The electron affinity is 0.80 eV for arsenic and 1.39 eV for silicon.